Lattice constant a: theory against experiment

### YbPb3 (Pm-3m)
| source | value | notes |
|---|---|---|
| lab | 4.867 Å | diffraction |
| r²SCAN | 4.868 Å | calculated |

### Ca3MnNiO6 (R-3c)
| source | value | notes |
|---|---|---|
| lab | 9.096 Å | K4CdCl6 type |
| PBE+U | 9.197 Å | calculated |

### C40 TaSi2 (P6422)
| source | value | notes |
|---|---|---|
| lab | 4.782 Å | CrSi2 type, hexagonal |
| lab | 4.773 Å | CrSi2 type |
| lab | 4.781 Å | hexagonal |
| LDA | 4.732 Å | calculated |
| PBEsol | 4.765 Å | calculated |
| HSE06 | 4.775 Å | calculated |

### stannite Cu2HgSnS4
| source | value | notes |
|---|---|---|
| lab | 5.566 Å | tetragonal |
| lab | 5.575 Å | tetragonal |
| PBEsol | 5.54 Å | calculated |
| r²SCAN | 5.589 Å | calculated |
| PBE | 5.644 Å | calculated |

### RuI3 (P63/mcm)
| source | value | notes |
|---|---|---|
| lab | 6.982 Å | hexagonal |
| r2SCAN+rVV10 | 6.973 Å | calculated |
| r2SCAN+D3(BJ) | 6.993 Å | calculated |

### Ti3Pd5 (P4/mmm)
| source | value | notes |
|---|---|---|
| lab | 3.263 Å | tetragonal tP8 |
| r²SCAN | 3.276 Å | calculated |
| PBEsol | 3.257 Å | calculated |
| PBE | 3.301 Å | calculated |

### Bi3S3O2 (I4/mmm)
| source | value | notes |
|---|---|---|
| lab | 3.967 Å | diffraction |
| r2SCAN+D3(BJ) | 3.933 Å | calculated |
| HSE06+D3 | 3.916 Å | calculated |
| rev-vdW-DF2 | 3.958 Å | calculated |

### delafossite CuFeO2
| source | value | notes |
|---|---|---|
| lab | 3.03 Å | delafossite, powder, 298 K, XRD |
| PBE | 3.06 Å | calculated |
| PBE+D3 | 3.024 Å | calculated |
| r²SCAN | 3.018 Å | calculated |